Simulation summary

r²SCAN gives ordered MgGa3.75Al0.25 (space group P4/mmm, tetragonal) an interband part of Im ε(ω) at a photon energy of 0.5 eV of 173, an interband part of Im ε(ω) at a photon energy of 0.75 eV of 135, an interband part of Im ε(ω) at a photon energy of 1 eV of 120, an interband part of Im ε(ω) at a photon energy of 1.25 eV of 65, an interband part of Im ε(ω) at a photon energy of 1.5 eV of 36 and an interband part of Im ε(ω) at a photon energy of 2 eV of 19.
r²SCAN gives Fe2 Nb2 Ta3 (space group I4/mmm, tetragonal) a maximum integrated spin magnetization within an atomic sphere of 1.73 Bohr magnetons.
HSE gives Sr2BiGaO6 (space group P21/c) a calculated band gap E_g of 1.97 eV.
HSE gives the oxygen self-interstitial in A-type Y2O3 (space group P-3m1, trigonal) (remark: further charges may be stable) a (2+/0) charge transition level above the VBM of 0.02 eV, a (2+/0) charge transition level below the CBM of 5.73 eV, a (0/2−) charge transition level above the VBM of 2.70 eV and a (0/2−) charge transition level below the CBM of 3.04 eV.
HSE predicts that the (010) facet of Ba1 Mg2 O7 Ti2 (space group Imm2, orthorhombic) (terminated by BaO over TiO2, from the bulk band edges) has an E_vac − E_VBM of 4.07 eV.
r2SCAN+rVV10 predicts that C12H8O4 (space group P-1, triclinic) has a bulk elastic modulus of 26 GPa.
r²SCAN gives Al1 Au5 Mg1 (space group P4/mmm, tetragonal) a nearest-neighbour Au–Al distance of 2.59 angstrom, a smallest gold–gold separation d_min of 2.90 angstrom and a nearest-neighbour Mg–Au distance of 2.90 angstrom.
r2SCAN+U and HSE06 gives zircon-type PrCrO4 (remark: has imaginary modes) an electronic dielectric constant of 3.91, an optical index n of 1.98, a birefringence of 0.186, a sub-gap reflectivity R of 0.108, an optical polarizability of 10.3 Å³ per formula unit and a frequency of the highest polar LO mode of 963 cm⁻¹.
TPSS predicts that half-Heusler LiZnAs (space group F-43m) has a calculated band gap E_g of 0.76 eV. Experimentally, it has a band gap of 1.5 eV (direct).
r²SCAN predicts that At1 Ca3 O6 (space group R-3, rhombohedral) has an energy above the hull (EAH) of 0.0 meV atom⁻¹, a density ρ of 4.66 g/cm³ and a heat of formation with spin-orbit effects included of -2.117 eV per atom.
r²SCAN gives Al4 Ni2 Ti1 Zn1 (space group I4/mmm, tetragonal) an ε′(633 nm) of 4.1 and an ε_2 at 633 nm of 19.
r2SCAN+rVV10 predicts that copper tantalum telluride (110) deposited on SrP(10-10) has a minimum distance across the interface d_min of 2.20 angstrom.
r2SCAN+rVV10 gives C16H10N4 (space group P-1) a cell volume per atom of 9.2 Å³/atom. Experiment gives it a volume of 9.86 Å³/atom (298 K, diffraction).
r2SCAN+rVV10 with HSE06 band edges gives a film of iridium(100) on magnesium germanium phosphide (001) (remark: this method failed a lab check: a barrier's change between two metals on one substrate) a Schottky barrier to the conduction band of 1.03 eV and a Schottky barrier to the valence band of 1.06 eV.
r2SCAN+U gives F9 Rb1 V3 (space group P6/mmm, hexagonal) a magnetic moment of 0.54 Bohr magnetons per atom.
r²SCAN predicts that Cr1 Rh3 (space group Pm-3m, cubic) has an rms atomic displacement of chromium per Cartesian direction at 298 K of 0.064 angstrom and an rms atomic displacement of rhodium per Cartesian direction at 298 K of 0.057 angstrom.
r²SCAN gives Co in place of Pt at the interface of PtSi(001) on Si(001) (0.84×10¹⁴ per cm²) (remark: the Fermi level reaches a band edge; an idealized interface; this method failed its lab check) a ΔSBH for electrons (doped − undoped) of -0.01 eV.
r2SCAN + spin-orbit coupling predicts that Au1 C1 Fe1 La2 (space group P4/mmm, tetragonal) has a local orbital moment on Fe for spin quantisation along the c axis of 0.053 Bohr magnetons, a local orbital moment on Au for spin quantisation along the c axis of -0.012 Bohr magnetons and a m_orb(Fe) for M ∥ a of 0.030 Bohr magnetons.
r2SCAN+rVV10 predicts that thortveitite-type Mg2As2O7 (space group C2/m) has a density ρ of 4.01 g/cm³, an E_hull (compound itself excluded from the hull) of 8 meV atom⁻¹ and an atomisation energy per atom of 4.79 eV per atom. Experiment gives it a density of 3.982 g/cm³ (thortveitite type, directly measured density).
r²SCAN predicts that Ti3MnRh2Ga3 (space group P-62m) has an interband part of Im ε(ω) at a photon energy of 0.5 eV of 28, an interband part of Im ε(ω) at a photon energy of 0.75 eV of 23, an interband part of Im ε(ω) at a photon energy of 1 eV of 18, an interband part of Im ε(ω) at a photon energy of 1.25 eV of 15, an interband part of Im ε(ω) at a photon energy of 1.5 eV of 19 and an interband part of Im ε(ω) at a photon energy of 2 eV of 29.
r²SCAN predicts that Al1 Ge1 Ni4 (space group Pmc21, orthorhombic) has a zz component of the Al electric-field-gradient tensor in its principal axis system of 1.42 ×10²¹ V/m², a quadrupole asymmetry parameter for aluminum of 0.34, a modulus of the aluminum nuclear quadrupole coupling e²Qq/h of 5.04 MHz, a highest nuclear quadrupole resonance frequency of aluminum of 1.48 MHz, a zz component of the Ge electric-field-gradient tensor in its principal axis system of 6.64 ×10²¹ V/m² and a quadrupole asymmetry parameter for germanium of 0.10.
Meep, on r2SCAN gives W4Fe5B6 (space group P4/mbm) (gap: HSE06) a mask-induced best-focus difference between two pitches of 5.5 nm and an image contrast of the mask's dense lines of 95.6 %.
r²SCAN predicts that Na2MgPdH6 (space group P4/mmm) has an ε′(633 nm) of -1.7 and an ε_2 at 633 nm of 0.96.
r2SCAN+rVV10 gives the hafnium oxide (001) (tetragonal zirconia structure)/gallium(010) interface (remark: this method failed a lab check: a work of adhesion's change between two substrates) a work of separation of 0.90 J/m^2, an interfacial work of adhesion (bounded above by 2γ of the metal) of 0.90 J/m^2 and a contact angle θ of 109 °.
r²SCAN predicts that Cu5 Pd6 Zn1 (space group Cmmm, orthorhombic) has a ρλ product along the least favorable axis of 13.4 ×10⁻¹⁶ Ω m².
r2SCAN+rVV10 gives Na2LaCeSe4 (space group P2/m) an energy above the hull (EAH) of 0.0 meV atom⁻¹, an atomisation energy per atom of 4.69 eV per atom and a density ρ of 4.80 g/cm³.
r²SCAN predicts that Co1 In5 La1 (space group P4/mmm, tetragonal) has a logarithmic derivative of the magnetic moment with respect to volume of 7.25 and a bulk modulus under hydrostatic loading of 63.8 GPa.
PBE0 predicts that antifluorite K2O (space group Fm-3m) has a cell volume per atom of 21.7 Å³/atom. In the lab, it shows a volume of 22.22 Å³/atom (diffraction).
r²SCAN gives Al2 La2 Ni1 Pd3 (space group P3m1, trigonal) a plasma frequency of 4.59 eV, a root-mean-square Fermi velocity of 5.48 ×10⁵ m/s, an electrical resistivity times electron MFP of 13.5 ×10⁻¹⁶ Ω m², a smallest principal plasma frequency of 3.49 eV, a maximum plasma frequency of 5.05 eV and a resistivity × MFP along the best axis of 11.7 ×10⁻¹⁶ Ω m².
rVV10 predicts that At3 In1 (space group C2/m, monoclinic) has a calculated largest spacing between adjacent energy levels near the Fermi level of 0.425 eV and a calculated occupied-unoccupied gap of 0.425 eV.
r²SCAN predicts that Cl3 K3 O8 (space group P3m1, trigonal) (spin polarization neglected) has a density ρ of 2.29 g/cm³ and an atomisation energy per atom of 2.99 eV per atom.
r²SCAN gives Ge1 Mn1 Sc2 Si1 (space group C2/m, monoclinic) a zz component of the Mn electric-field-gradient tensor in its principal axis system of -1.82 ×10²¹ V/m², a quadrupole asymmetry parameter for manganese of 0.89, a modulus of the manganese nuclear quadrupole coupling e²Qq/h of 14.5 MHz, a highest nuclear quadrupole resonance frequency of manganese of 3.90 MHz, a zz component of the Ge electric-field-gradient tensor in its principal axis system of 10.1 ×10²¹ V/m² and a quadrupole asymmetry parameter for germanium of 0.30.